According to r2SCAN+rVV10, Y3RuBi [P21/m, no. 11] has a μ_0M of 0.016 T and a spin polarization of the density of states at the Fermi level of 0.0 %. At the r2SCAN level, a random alloy of ZnSn0.125Ge0.875P2 [I-42d] shows an enthalpy of mixing of 4.7 meV per atom, an alloy interaction parameter of 0.172 eV per shared site, a mass per unit volume of 4.22 g/cm^3 and a departure of the cell volume from Vegard's law (positive if larger) of 0.1 %. At the PBEsol+DMFT level, spinel trinickel tetraselenide shows a long-time d-shell moment in the paramagnet (maximum over sites) of 0.118 Bohr magnetons, a max. instantaneous d moment of 1.091 Bohr magnetons and a mass enhancement factor of 1.294. At the dielectric-dependent PBE0 level, a-Nd2O3 in contact with monolayer MoSe2 (remark: a learned potential made the glass; this method failed its lab check; 4f levels left out) shows a theoretical insulator bandgap E_g of 4.952 eV. At the r2SCAN level, Pd14AuZn [Amm2, no. 38] shows a zinc electric field gradient (V_zz) of 0.89 ×10²¹ V/m², a quadrupole asymmetry parameter for zinc of 0.75, a magnitude of the Zn quadrupole coupling constant of 2.62 MHz and a highest NQR transition frequency for Zn of 0.723 MHz. According to HSE06+SOC, CdZnTeSe [I212121, no. 24] has an undoped thermopower at 900 K with ∇T along a of -510 μV/K, an undoped thermopower at 900 K with ∇T along b of -510 μV/K and a c-axis Seebeck coefficient α_c (undoped, T = 900 K) of -562 μV/K. According to r2SCAN, Cu2AuSiS4 [I-42m, no. 121] has a sulfur electric field gradient (V_zz) of 7.96 ×10²¹ V/m², a quadrupole asymmetry parameter for sulfur of 0.65, a magnitude of the S quadrupole coupling constant of 13.4 MHz and a highest NQR transition frequency for S of 7.12 MHz. At the r2SCAN level, Pd5Pt2 [C2/m] shows a modulus of rigidity (G) of 58.1 GPa, an elastic modulus of 159 GPa, a Poisson's ratio (μ) of 0.37, a mass per unit volume of 14.5 g/cm^3, a bulk modulus of 202 GPa and a universal anisotropy factor A_U of 1.5. At the PBEsol level, Ni3Cd [P63/mmc, no. 194] shows a net magnetic moment μ of 0.27 μ_B/atom. At the r2SCAN+rVV10 and r2SCAN level, Cu2WTe4 [I-42m, no. 121] shows a maximum longitudinal piezoelectric modulus e of 0.05 C/m2, a longitudinal d_max of 2.0 pC/N, a maximum piezoelectric strain constant in shear of 6.0 pC/N, a magnitude of the hydrostatic piezoelectric coefficient d_h of 0.0 pC/N, a maximum longitudinal piezoelectric voltage coefficient of 20.8 mV m/N and a maximum piezoelectric coupling k² for the thickness mode of 0.0 %. At the r2SCAN level, hafnium dissolved at low concentration in TiW7 [Im-3m, no. 229] (remark: it replaces Ti) shows a ΔH_sol at saturation of 0.74 eV and a change in volume on solute incorporation of 4.0 Å³ per solute atom. At the r2SCAN level, Sr2AuO2F [R-3m, no. 166] (remark: has imaginary modes) shows a most imaginary phonon frequency of -36 cm-1, a highest phonon frequency ω_max of 622 cm-1 and a highest zone-centre LO frequency of 622 cm-1. At the r2SCAN level, LaMg2Si2 [I4/mmm, no. 139] shows an interband contribution to ε_2 at 3 eV of 15 and an interband contribution to ε_2 at 5 eV of 6.7. According to r2SCAN+rVV10, Ag2Ta2Se5 [P21/c] (remark: the magnetic order is undecided) has a max. atomic moment of 0.38 Bohr magnetons, a μ_0M of 0.09 T, a magnitude of the spin polarisation of the Fermi-level density of states of 27 % and an energy gain of the FM state over the most stable alternative spin configuration of 1 meV per magnetic atom. At the r2SCAN+rVV10 level, Fe5CoPd3Pt [Pmm2, no. 25] (remark: doubtful: it includes the strain energy of another functional's geometry) shows an E_form of -0.13 eV per atom. At the r2SCAN level, Ti2W2C3 [C2/m, no. 12] shows a 11 component of the elastic stiffness tensor in Voigt notation of 446 GPa, a 12 component of the elastic stiffness tensor in Voigt notation of 167 GPa, a 13 component of the elastic stiffness tensor in Voigt notation of 178 GPa, a 22 component of the elastic stiffness tensor in Voigt notation of 453 GPa, a 23 component of the elastic stiffness tensor in Voigt notation of 122 GPa and a 33 component of the elastic stiffness tensor in Voigt notation of 580 GPa. At the HSE06 level, Y2ZnAlC [P4/mmm, no. 123] shows a mean density of states in a window of roughly ±0.2 eV centred on E_F of 0.455 states/eV per atom, a VRH shear modulus G of 69.41 GPa, an E_VRH of 166.6 GPa, a C11 of 191.9 GPa, a C12 of 26.58 GPa and a C13 of 50.48 GPa. According to r2SCAN+rVV10, InAlSb2 [P-4m2, no. 115] has an average phonon frequency of the In atoms of 118 cm-1, an average phonon frequency of the Al atoms of 269 cm-1 and an average phonon frequency of the Sb atoms of 122 cm-1. According to PET-MAD-S 1.6 (machine-learned potential), Fr4AuBr3 [Cmmm, no. 65] has a VRH shear modulus G of 2.62 GPa, an E_VRH of 7.33 GPa, a Voigt-Reuss-Hill Poisson ratio ν_VRH of 0.397, a longitudinal wave velocity of the polycrystalline aggregate of 1.655 km s⁻¹, an aggregate shear-wave velocity V_S of 0.685 km s⁻¹ and a θ_D from elastic constants of 62.93 K. At the r2SCAN+SOC level, La2MoO6 [C2/c, no. 15] shows a SOC-induced valence-band spin splitting of 0.00 meV, a linear-in-k valence-band spin-splitting parameter of 0.00 eV Å, a spin-splitting energy ΔE (CB) of 0.00 meV and a spin-splitting coefficient α for conduction electrons of 0.00 eV Å. At the PBEsol0 level, monoclinic zirconia (ε = -3.6% along [010], all other strain components zero) shows a theoretical bandgap energy of 6.28 eV. Experiment gives unstrained ZrO2 (P21/c) a band gap of 5.5 eV. At the r2SCAN level, Ti4CuZn [P4/mmm, no. 123] shows a wavelength at the reflectance minimum of 400 nm and a reflectance R(λ_dip) of 45 %. At the r2SCAN level, Ca3Ga2Ge2 [C2/m, no. 12] shows a 44 component of the elastic stiffness tensor in Voigt notation of 37.4 GPa, a 55 component of the elastic stiffness tensor in Voigt notation of 38.7 GPa, a 66 component of the elastic stiffness tensor in Voigt notation of 32.3 GPa, a 15 component of the elastic stiffness tensor in Voigt notation of 5.1 GPa, a 25 component of the elastic stiffness tensor in Voigt notation of -1.4 GPa and a 35 component of the elastic stiffness tensor in Voigt notation of 24.8 GPa. At the r2SCAN level, C14 Laves phase NbFe2 [P63/mmc, no. 194] shows a max. atomic moment of 2.61 Bohr magnetons, a μ_0M of 1.26 T, a magnitude of the spin polarisation of the Fermi-level density of states of 44 % and an energy gain of the FM state over the most stable alternative spin configuration of 25 meV per magnetic atom. According to PET-OMAD-S (machine-learned potential), Pt4Si3Ge [R3m, no. 160] has a lowest q = 0 optical phonon frequency ν_opt (minus sign if imaginary) of -69.01 cm-1. At the r2SCAN level, Ag2NiCr2Se6 [C2/m] shows a mean Ag on-site force constant of 33 N/m, a mean Ni on-site force constant of 188 N/m, a mean Cr on-site force constant of 151 N/m and a mean Se on-site force constant of 106 N/m. At the HSE06 level, Ni5O8 [C2/m, no. 12] shows a maximum magnitude of the atomic-sphere moment μ(Ni) of 1.65 Bohr magnetons. At the HSE12 level, Co6ZnCd2Si3 [Cmmm, no. 65] shows a V/N of 11.8 Å^3/atom. At the r2SCAN+rVV10 level, Ba3Al2As4(101) [Pnma, no. 62] (terminated by 2 Ba, with BaAs beneath) shows a surface formation energy of 0.65 J/m2. At the r2SCAN+SOC level, holes in Bi3O5 [P-1] (remark: The undoped crystal's own electrons and holes change the coefficient by 10 μV/K or more up to 10¹⁸ per cm³ at 900 K, and the second set's often at heavier doping and lower temperature too. Those values hang on the gap, and on giving electrons and holes the same relaxation time. r2SCAN usually makes a gap too narrow. HSE06 gives these bands a gap of 2.10 eV) shows a Seebeck coefficient (1e+18 cm⁻³ doping, 900 K) of 729 μV/K, a Seebeck coefficient (1e+19 cm⁻³ doping, 900 K) of 558 μV/K, a Seebeck coefficient (1e+20 cm⁻³ doping, 900 K) of 359 μV/K and a Seebeck coefficient (1e+21 cm⁻³ doping, 900 K) of 157 μV/K. According to r2SCAN+rVV10 with HSE06 band edges, the Hg self-interstitial in β-mercury sulfide [F-43m, no. 216] (at the allowed chemical potentials that minimize its formation energy) (remark: further charges may be stable; From another starting structure this defect rearranged the whole cell, so a lower form exists, its energies are upper limits, and its levels may be wrong) has a formation energy with the Fermi level at midgap of -0.17 eV. According to r2SCAN+SOC, BeSiAsP [Cc, no. 9] has an intrinsic σ/τ at 600 K of 2.8e-05 ×10¹⁸ per Ω m s and an intrinsic σ/τ at 900 K of 0.0039 ×10¹⁸ per Ω m s.